DFT-PBEsol gives MnFeTi₃O₈ (space group Cm) (remark: not the ground state) a calculated energy gap of 0.00 eV.

GW (G0W0@r²SCAN) gives Ga₄AlAs₂Sb₃ (space group Imm2) a calculated energy gap of 1.01 eV.

DFT-HSE06 gives a random alloy of Gd0.75Y0.25VO4 (space group I41/amd) a calculated energy gap of 4.52 eV.

HSE06+D3(BJ) gives HfTaSnSe6 (space group Cm) a calculated energy gap of 0.00 eV.

DFT-r2SCAN predicts that CaAg8Al4 (space group I4/mmm) has a calculated energy gap of 0.00 eV.

mBEEF gives ZrVI₆ (space group P3̄1m) (at p = 2 GPa) (remark: not the ground state) a calculated energy gap of 0.75 eV.

DD-r²SCANH with spin-orbit coupling predicts that Ba2MgMoO6 (space group Fm-3m) has a calculated energy gap of 4.21 eV. In experiments on it, the band gap is 2.7 eV (powder, diffuse reflectance).

DFT-r2SCAN predicts that Sc2Rh3In2 (space group R-3m) has a calculated energy gap of 0.00 eV.

DFT-HSE06 gives stannite Cu2ZnSiTe4 (space group I-42m) a calculated energy gap of 1.02 eV. As measured, Cu2ZnSiTe4 (I-42m) has a band gap of 1.47 eV (tetragonal).

DFT-HSE06 predicts that BaSn₃S₄ (space group Pm) has a calculated energy gap of 1.27 eV.

evGW0@r²SCAN predicts that C5FeO5 (space group C2/c) has a calculated energy gap of 6.78 eV.

DFT-r2SCAN predicts that Ti₆RhGe₂ (space group P6̄2m) has a calculated energy gap of 0.00 eV.

r²SCAN+rVV10 predicts that SbI₃Br₂Cl₆ (space group P1̄) has a calculated energy gap of 1.32 eV.

GW (G0W0@HSE06) gives ZnFeSnO₄ (space group Imma) a calculated energy gap of 1.38 eV.

DFT-HSE06 predicts that PbO (space group Pmn2₁) (lattice fixed to that of SnO) has a calculated energy gap of 2.52 eV. Experiment gives unstrained PbO (tetragonal, P4/nmm) a band gap of 1.9 eV (indirect).

DFT-r2SCAN predicts that Rb₂NaHgF₆ (space group I4/mmm) has a calculated energy gap of 0.17 eV.

r²SCAN+U+rVV10 gives CsMnPuI₆ (space group P312) a calculated energy gap of 1.06 eV.

DD-r²SCANH with spin-orbit coupling gives In₂O(PO₄) (space group P1̄) a calculated energy gap of 4.38 eV.

DFT-HSE06 gives Li₃CeY₂Te₆ (space group C2/m) a calculated energy gap of 1.57 eV.

vdW-DF2 predicts that RuIr₂Co₂ (space group P3̄m1) (ferromagnetic alignment) has a calculated energy gap of 0.00 eV.

DFT-HSE06 predicts that Fr₂S₃ (space group Cmc2₁) has a calculated energy gap of 2.37 eV.

DFT-HSE06 gives ErBe3P3 (space group R-3) (remark: 4f levels left out) a calculated energy gap of 0.90 eV.

r²SCAN+rVV10 gives Zn₃Ga₂Te₆ (space group C2) a calculated energy gap of 1.09 eV. Measurements on Zn3Ga2Te6 (alloy, F-43m) find a band gap of 1.53 eV (300 K, handbook value).

DD-r²SCANH with spin-orbit coupling predicts that Cs₂CrO₄ (space group Pnma) has a calculated energy gap of 6.61 eV.

r²SCAN+D3(BJ) predicts that a sheet of orange HgI₂ (space group I4₁/amd) (2L) has a calculated energy gap of 1.93 eV. In experiments on bulk HgI2 (tetragonal (red), P42/nmc), the band gap is 2.1 eV (single crystal).

PBEsol+D3 predicts that InAl₃PAs₃ (space group Pmm2) (under uniaxial strain of -2.4% in the [001] direction, other dimensions fixed) has a calculated energy gap of 1.18 eV.

DFT-HSE06 gives Hf₂ON₂ (space group P1) a calculated energy gap of 3.13 eV.

DFT-r2SCAN gives Cu₅Au₂Al (space group I4/mmm) (lattice fixed to that of Cu₅Zn₂Al) a calculated energy gap of 0.00 eV.

HISS predicts that Sr2ZnPAs (space group P21/m) has a calculated energy gap of 1.47 eV.

DFT-r2SCAN gives NbTiMo₂ (space group F4̄3m) a calculated energy gap of 0.00 eV.

HISS+SOC predicts that Rb3RhH6 (space group Fm-3m) (-0.8% uniaxial strain along [110]) has a calculated energy gap of 5.17 eV.

DFT-HSE06 predicts that InAl₂N₃ (space group I4̄m2) (at p = 10 GPa) has a calculated energy gap of 3.24 eV.